Calculated properties

SnZrTe3 (Pnma) | r2SCAN+rVV10 | calculated band gap E_g: 0.37 eV
Y2Te3 (R-3) | HSE | calculated band gap E_g: 1.60 eV
Ruddlesden–Popper Nb2SrLi2O7 (I4/mmm) | SCAN | calculated band gap E_g: 1.91 eV
YLa4Se7 (Cm) | r2SCAN+rVV10 | calculated band gap E_g: 0.00 eV
V2MnRaK2O8 (P-3m1) | r2SCAN+U | calculated band gap E_g: 3.02 eV
pseudocubic Si3P4 (P-43m) | HSE | calculated band gap E_g: 1.01 eV
Mo2Y5O12 (C2/m), +1.5% uniaxial deformation along [100] | PBEsol+DMFT | calculated band gap E_g: 0.00 eV
Cr2Cu2SbS6 (C2/m), spins up-up-down | HSE | calculated band gap E_g: 0.00 eV
CaB2C2 (P4/mbm) | HSE | calculated band gap E_g: 0.00 eV
Pt5PdCo6 (Immm), +0.8% biaxial strain in the (001) plane | PBEsol+DMFT | calculated band gap E_g: 0.00 eV
TeO3 (R-3c) | HSE | calculated band gap E_g: 3.00 eV [experiment: optical gap 3.1 eV (at an unstated temperature, by diffuse reflectance)]
LiSbSe2 (R-3m) | HSE | calculated band gap E_g: 1.09 eV